First-principles data

| Formula | Space group | System | Functional | Remark | Result | experiment |
|---|---|---|---|---|---|---|
| Ba2YAlSe5 | P-1 | - | r²SCAN+rVV10 | - | average Bader charge of Ba 1.47 e; average Bader charge of Y 1.96 e; average Bader charge of Al 2.22 e; average Bader charge of Se -1.43 e | - |
| C24H28B2CaN16O2(1-11) surface | P-1 | top layer H (out of CH2), then CN (out of C2H2N), H, C2H2N, CH2 (out of C2H2N), H, C2N, H, CH (out of CH2) and HO | r²SCAN+rVV10 | - | Δz of surface H (positive away from the slab center) 0.00 Å | - |
| scheelite-type SrMoO4 | - | - | fully quasi-harmonic phonons in HSE06 (with r²SCAN's k-mesh correction) | - | α_V/3 (300 K, full QHA, HSE06) 15.4 ppm/°C | linear thermal expansion coefficient 11.5 10⁻⁶/K (powder, 298 to 1273 K, high-temperature X-ray diffraction) |
| Mn | I-43m | - | r2SCAN meta-GGA | - | g(E_F) 0.92 per eV per atom | - |
| VPt4S3Se7 | Cm | 2D sheet, 2 monolayers | rVV10 | - | energy of cleavage 0.53 J m-2 | - |
| Ni2AuAl4 | R-3m | - | MACE-MPA-0 (machine-learned potential) | - | lowest zone-center optical phonon frequency (negative if imaginary) 72.79 cm^-1 | - |
| C2/m Sb2AsS2(20-1) on Fdd2 Ba3P4(010) | - | - | r²SCAN+rVV10 with HSE06 band edges | - | VBO (Sb2AsS2 − Ba3P4) 0.0520 eV; CBO (Sb2AsS2 − Ba3P4) -0.412 eV | - |
| Cd3HgTe4 | Pmm2 | - | r²SCAN+rVV10 | - | volume 34.6 Å³/atom | - |
| SnCSi | Imm2 | +1.2% equibiaxial strain in (001) | r2SCAN meta-GGA | - | lowest zone-center optical phonon frequency (negative if imaginary) 92.86 cm^-1 | - |
| Zr8C3N4 | C2/m | - | r²SCAN with the coupling to phonons | - | r2SCAN Sommerfeld coefficient 7.99 mJ/(mol K²) | - |
| CsRb2TlCl4 | P2/m | - | r²SCAN+rVV10 | - | electron density-of-states effective mass 0.76 m_0; effective density of states for electrons at T = 300 K 1.7e+19 per cm³; E_CB2 − E_CB1 0.73 eV; m_h 5.2 m_0; hole DOS mass m_dh 8.4 m_0; effective valence band density of states (300 K) 6.1e+20 per cm³ | - |
| AgBi2S3F | P21/m | - | r²SCAN shifted to the HSE06 gap | - | calculated absorption edge offset above E_g 0.68 eV; direct optical absorption onset E_onset at 10 μm⁻¹ 2.63 eV; direct absorption coefficient at 589 nm 0.59 per μm; ideal solar cell efficiency η (thickness L = 0.5 μm, direct absorption) 12.1 % | - |
| Ce4Mn4SiGe3 | I4mm | - | DFT (PBEsol) | - | lowest zone-center optical phonon frequency (negative if imaginary) 69.46 cm^-1 | - |
| Tm6Ni2Sn | Immm | - | r2SCAN meta-GGA | - | enthalpy of formation -0.46 eV atom⁻¹ | - |
| Ti3O3N2 | Cmcm | - | r2SCAN meta-GGA | - | volume 11.4 Å³/atom | - |
| Sc4C | P-3m1 | (10-10) surface, ending in 2 Sc over C | r2SCAN meta-GGA | - | surface energy γ 1.49 J m-2 | - |
| Ti2Si2AsSe | P4mm | - | r2SCAN meta-GGA | - | optical reflectivity R at 450 nm 52 %; optical reflectivity R at 550 nm 51 %; optical reflectivity R at 633 nm 49 %; optical reflectivity R at 650 nm 49 % | - |
| PtGeSe3 | C2/m | - | r²SCAN + SOC | The undoped crystal's own electrons and holes change the coefficient by 10 μV/K or more up to 10¹⁸ per cm³ at 900 K, and the second set's often at heavier doping and lower temperature too. Those values hang on the gap, and on giving electrons and holes the same relaxation time. r2SCAN usually makes a gap too narrow. HSE06 gives these bands a gap of 1.34 eV | intrinsic S(600 K) along the σ_max axis -223 μV/K; intrinsic S(900 K) along the σ_max axis -146 μV/K; 600 K undoped thermopower along the axis of second-highest σ -498 μV/K; 900 K undoped thermopower along the axis of second-highest σ -351 μV/K; thermopower S at 600 K (undoped, direction of third-highest electrical conductivity) -187 μV/K; thermopower S at 900 K (undoped, direction of third-highest electrical conductivity) -231 μV/K | - |
| La4S2TeSeH4 | C2/m | -0.75% equibiaxial strain in (010) | r2SCAN meta-GGA | - | volume 19.6 Å³/atom | - |
| LaRu4P4 | P4/mmm | - | r2SCAN meta-GGA | - | 11 component of the elastic stiffness tensor in Voigt notation 266 GPa; 12 component of the elastic stiffness tensor in Voigt notation 134 GPa; 13 component of the elastic stiffness tensor in Voigt notation 86.3 GPa; 33 component of the elastic stiffness tensor in Voigt notation 158 GPa; 44 component of the elastic stiffness tensor in Voigt notation 20.4 GPa; 66 component of the elastic stiffness tensor in Voigt notation 139 GPa | - |
| Cs2Pt3Se4 | Fmmm | - | HSE06 hybrid DFT | - | calculated direct band gap 2.31 eV; calculated E_g^SOC 2.14 eV; calculated smallest same-k valence-to-conduction gap with SOC 2.29 eV | - |
| NiSi2 on Si(001), with Li segregated at the interface | - | - | r2SCAN meta-GGA | - | specific interface energy γ_i 0.29 J m-2 | - |
| WS2/WSeTe heterobilayer | - | - | r²SCAN+rVV10 with HSE06 band edges | this method failed a lab check: barrier for holes | VBO (WSeTe − WS2) 1.144 eV | - |
| NiRh4ZnIn2 | P4/mmm | - | r2SCAN meta-GGA | - | real part of the dielectric function at 633 nm -3.6; absorptive part ε_2 of the complex permittivity for 633 nm light 24 | - |